DFT results

Compound; Space group; System; Functional; Remark; Result; experiment
CaPbCl4; R-3m; (2,2) superlattice; DFT-PBEsol; -; volume 26.0 Å³ per atom; -
AgIr3; Pm-3m; -; DFT-PBEsol; -; volume 14.6 Å³ per atom; -
MoAlN2; P3m1; -; DFT-r2SCAN; -; "density of states within about 0.2 eV of the Fermi level 0.736 states/eV per atom; mean Fermi velocity 2.351 10⁵ m/s; Drude plasma energy (mean over directions) 3.582 eV; Drude plasma energy (in the basal plane) 3.570 eV; Drude plasma energy (along c) 3.607 eV; resistivity times mean free path, ρλ (mean over directions) 10.81 10⁻¹⁶ Ω m²"; -
Cu2SbS4; P-3m1; -; DFT-r2SCAN; -; "energy above competing phases 32 meV/atom; states at Fermi level 0.41 per eV per atom"; -
SnGeS4; P2/m; sheet, 1 layer; PET-OMat-S (machine-learned potential); doubtful: it includes the strain energy of another functional's geometry; cleavage energy -0.12 J/m²; -
GaB2F7; P1; -; r²SCAN+D4; -; density 2.75 g/cm³; -
Rb2Mn3Cl12; Fmmm; -; DFT-PBE; -; "largest atomic moment 3.23 μB; magnetisation 0.27 T; size of the spin polarisation at Fermi level 100 %; lead of parallel spins over the best other order 56 meV per magnetic atom"; -
Sn2OF2; C2/m; -; DFT-HSE06; -; calculated band gap 3.13 eV; -
orthorhombic silver chromate; -; -; DFT-r2SCAN; -; calculated band gap 1.48 eV; band gap 1.82 eV (orthorhombic, powder, UV-vis diffuse reflectance)
FeMn; P4/mmm; -; DFT-PBEsol; doubtful; "density of states within about 0.2 eV of the Fermi level 1.482 states/eV per atom; mean Fermi velocity 3.241 10⁵ m/s"; -
chalcopyrite zinc silicon phosphide; I-42d; -; DFT-HSE06; -; calculated band gap 1.98 eV; band gap 2.07 eV (chalcopyrite)
NaSn2Sb2; R-3m; -; anisotropic Eliashberg theory in PBEsol; -; superconducting temperature by anisotropic Eliashberg theory 2.3 K; -